Computed values

1. Ca$_{3}$BaOCl$_{6}$ [P6$_{3}$mc, no. 186]: r²SCAN+rVV10 calculated minimum vertical gap between the valence and conduction bands 5.59 eV
2. SnRhTlBr$_{6}$ [R3, no. 146]: hybrid DFT (HSE06) calculated minimum vertical gap between the valence and conduction bands 2.53 eV
3. ordered Ge$_{0.5}$Si$_{0.5}$As [P6$_{3}$/mmc, no. 194]: hybrid DFT (HSE06) calculated minimum vertical gap between the valence and conduction bands 1.59 eV
4. Zr$_{3}$Lu$_{4}$O$_{12}$ [R3, no. 146]: DFT (r2SCAN) calculated minimum vertical gap between the valence and conduction bands 4.54 eV
5. Hf$_{2}$SiO$_{6}$ [P312, no. 149]: hybrid DFT (HSE06) calculated minimum vertical gap between the valence and conduction bands 5.52 eV
6. PI$_{5}$Cl$_{3}$ [P$\bar{1}$, no. 2]: hybrid DFT (HSE06) calculated minimum vertical gap between the valence and conduction bands 2.19 eV
7. Ta$_{2}$BaK$_{2}$O$_{7}$ [I4/mmm, no. 139]: hybrid DFT (HSE06) calculated minimum vertical gap between the valence and conduction bands 3.93 eV, calculated band gap in the presence of spin-orbit coupling 3.57 eV
8. La$_{3}$Sb$_{5}$O$_{12}$ [I$\bar{4}$3m, no. 217]: DFT (r2SCAN) calculated minimum vertical gap between the valence and conduction bands 3.66 eV
9. CsHg2AlF6 [Imma]: DFT (r2SCAN) calculated minimum vertical gap between the valence and conduction bands 2.71 eV
10. Ga$_{2}$ReGe [P4$_{2}$nm, no. 102]: DFT (r2SCAN) calculated minimum vertical gap between the valence and conduction bands 0.42 eV
11. HfS$_{3}$ [P2$_{1}$/m, no. 11]: hybrid DFT (HSE06) calculated minimum vertical gap between the valence and conduction bands 2.03 eV [experiment: HfS3 (monoclinic ZrSe3-type, P21/m): smallest direct gap = 2.3 eV (nanostructure, UV-vis-NIR absorption)]
12. RePdCl$_{6}$ [R$\bar{3}$, no. 148]: r²SCAN+rVV10 calculated minimum vertical gap between the valence and conduction bands 0.74 eV
13. dolomite-type Mg$_{0.5}$Cd$_{0.5}$CO$_{3}$: hybrid DFT (HSE06) calculated minimum vertical gap between the valence and conduction bands 6.51 eV
14. PBr$_{4}$Cl$_{5}$ [P1, no. 1]: r²SCAN+D4 calculated minimum vertical gap between the valence and conduction bands 2.29 eV
15. AuTlCl$_{4}$ [P4/mcc, no. 124]: hybrid DFT (HSE06) calculated minimum vertical gap between the valence and conduction bands 1.97 eV
16. Ga$_{2}$Mg$_{2}$Se$_{5}$ [Imm2, no. 44]: hybrid DFT (HSE06) calculated minimum vertical gap between the valence and conduction bands 1.56 eV